Calculated properties

Mg30NbVO32 (space group P4/mmm) was studied in r2SCAN+U shifted to the HSE06 gap, where its long-wavelength refractive index equals 1.75, its ion-clamped dielectric constant equals 3.05, its n(589 nm) equals 1.77, its birefringence in the long-wavelength limit equals 0.002, its birefringence value (Δn) at λ = 589 nm equals 0.003 and its photon energy at which the direct absorption coefficient reaches 1 μm⁻¹ equals 4.16 eV. Within vdW-DF-cx, neutral V<sub>Pt</sub> in tetragonal FeIr<sub>6</sub>Pt (space group P4/mmm, no. 123) (32-atom supercell) is found to have a near-Fermi-level density of states (DOS, window half-width ≈ 0.4 eV) of 1.205 states/eV per atom, a spin polarization ratio near the Fermi energy of 11.75 % and a largest single-site spin moment (m<sub>max</sub>) of 2.335 Bohr magnetons. When MnFeCoGa (F-43m) is measured, the saturation moment per atom is 0.8025 μB (5 K, SQUID magnetometry). quaternary Heusler MnFeCoGa was studied in WC, where its magnetization M equals 0.76 Bohr magnetons per atom. Experimentally, unstrained Ni (fcc, Fm-3m) has a saturation moment per atom of 0.61 μB (298 K). Within LDA, nickel (Ni) (+1.5% axial strain along [111] at fixed cross-section) is found to have a magnetization M of 0.58 Bohr magnetons per atom. orthorhombic Bi<sub>3</sub>O<sub>4</sub>Br (space group Pnna, no. 52) was studied in r2SCAN, where its energy separation between the two highest valence bands equals 0.00 eV. trigonal Sn<sub>3</sub>S<sub>2</sub>Te (space group P-3m1, no. 164) (lattice parameters set to Pb<sub>3</sub>S<sub>2</sub>Te values) was studied in WC, where its computed E<sub>g</sub> equals 0.00 eV. orthorhombic La<sub>2</sub>CuSbS<sub>5</sub> (space group Cmc2<sub>1</sub>, no. 36) was studied in r2SCAN shifted to the HSE06 gap, where its long-wavelength refractive index equals 3.18, its ion-clamped dielectric constant equals 10.1, its n(589 nm) equals 3.12, its birefringence in the long-wavelength limit equals 0.366, its birefringence value (Δn) at λ = 589 nm equals 0.417 and its photon energy at which the direct absorption coefficient reaches 1 μm⁻¹ equals 1.25 eV. Within r2SCAN, orthorhombic Hf<sub>3</sub>Rh<sub>4</sub>Cu (space group Pmmm, no. 47) is found to have a Fermi-level density of states of 0.28 per eV per atom. Within r2SCAN+rVV10, AuGeSb (space group C2) is found to have a bare plasma frequency ω<sub>pl</sub> of 0.67 eV, a v<sub>F</sub>,rms of 3.81 ×10⁵ m/s, a ρ<sub>0λ</sub> product of 448 ×10⁻¹⁶ Ω m², a minimum unscreened plasma frequency of 0.33 eV, a maximum plasma frequency of 0.83 eV and a figure of merit ρλ along the optimal transport axis of 307 ×10⁻¹⁶ Ω m². perovskite MgNi<sub>3</sub>C was studied in r2SCAN (remark: without LO-TO splitting), where its highest-frequency Γ mode without LO–TO splitting equals 573 cm^-1. orthorhombic Tm<sub>3</sub>InS<sub>6</sub> (space group Pnnm, no. 58) was studied in r2SCAN shifted to the HSE06 gap (remark: 4f levels left out), where its computed onset energy in excess of the band gap E<sub>g</sub> equals 0.66 eV, its photon energy at which the direct absorption coefficient reaches 10 μm⁻¹ equals 3.49 eV, its α at 589 nm (direct transitions only) equals 0.17 per μm and its ideal solar cell efficiency for a 0.5 μm thick absorber with direct absorption only equals 11.6 %. When unstrained In2O3 (Ia-3) is measured, the volume is 12.94 Å³/atom (diffraction). bixbyite In2O3 (space group Ia-3) (-1.5% biaxial strain in the (111) plane) was studied in PBEsol, where its cell volume per atom equals 12.9 Å^3/atom. Within HISS, trigonal CaPdPO<sub>6</sub> (space group P312, no. 149) (-3.6% biaxial (0001) strain at constant perpendicular cell length) is found to have a computed E<sub>g</sub> of 0.00 eV. In4SnS7 (space group Pc) was studied in r2SCAN+rVV10, where its stiffness coefficient c<sub>44</sub> equals 11.3 GPa, its stiffness coefficient c<sub>55</sub> equals 8.8 GPa, its stiffness coefficient c<sub>66</sub> equals 8.0 GPa, its stiffness coefficient c<sub>15</sub> equals -1.6 GPa, its stiffness coefficient c<sub>25</sub> equals -0.4 GPa and its stiffness coefficient c<sub>35</sub> equals -2.9 GPa. trigonal Sr<sub>3</sub>OS<sub>2</sub> (space group P-3m1, no. 164) was studied in LDA, where its static dielectric constant equals 15.7. Within r2SCAN with HSE06 band edges, Ni<sub>Zn</sub> in tetragonal ordered Hg<sub>0.5</sub>Zn<sub>0.5</sub>S (space group P-4m2, no. 115) (remark: further charges may be stable) is found to have a ZPL of the conduction-band-to-defect transition (initial charge state +1) of 1.21 eV, a reorganization energy for electron capture by the q = +1 defect of 0.55 eV, an average vibrational quantum for electron capture by a centre of charge +1 of 14 meV, a Huang–Rhys factor (lower bound) for electron capture in the +1 charge state of 38.2, a classical ΔE<sub>b</sub> for nonradiative electron capture at charge +1 of 0.20 eV and an E<sub>em</sub> (radiative e⁻ capture, initial charge +1) of 0.66 eV.